Within r2SCAN, RbLi3O2 [C2/m] is found to have an electron effective mass m* of 0.62 m0.
Within r²SCAN+U, CrLiO6V [No. 1] is found to have a net spin moment of 0.00 Bohr magnetons per atom.
chalcopyrite BCuS2 was studied in r²SCANh, where its calculated minimum direct band gap equals 2.60 eV, its density equals 4.09 g/cm^3 and its formation energy with respect to competing phases equals -47 meV/atom. When BCuS2 (I-42d) is measured, the optical gap is 3.61 eV (at an unstated temperature, by diffuse reflectance, on a powder).
rhombohedral aluminium carbide [No. 166] ((0001) in-plane biaxial strain of +0.5%) was studied in PBEsol (remark: without LO-TO splitting), where its ω_max(Γ) equals 861 1/cm. Experimentally, Al4C3 (R-3m) has a highest zone-centre phonon of 864 cm⁻¹ (the highest of six Raman-active modes, at room temperature, by Raman spectroscopy, on a powder).
The (010) surface of LiBC5 [Amm2] (3.8 Å film) was studied in PBE, where its electron work function equals 5.68 eV.
L11 silver antimony telluride was studied in HSEsol, where its calculated bandgap energy equals 0.00 eV. In the lab, AgSbTe2 (alloy, Fm-3m) shows a band gap of 0.38 eV (infrared diffuse reflectance edge).
Within HSE06, MgF2 [I4/mmm] is found to have a calculated minimum direct band gap of 8.73 eV, a density of 1.82 g/cm^3 and a formation energy with respect to competing phases of 110 meV/atom. Experiment gives MgF2 (P42/mnm) a band gap of 12.0 eV. Experiment gives MgF2 (sellaite, P42/mnm) a density of 3.18 g/cm³.
Within PBE+D3(BJ), a 2D sheet of HfS6TaZr [No. 8] (1-layer slab) is found to have a cleavage energy of 0.46 J/m^2.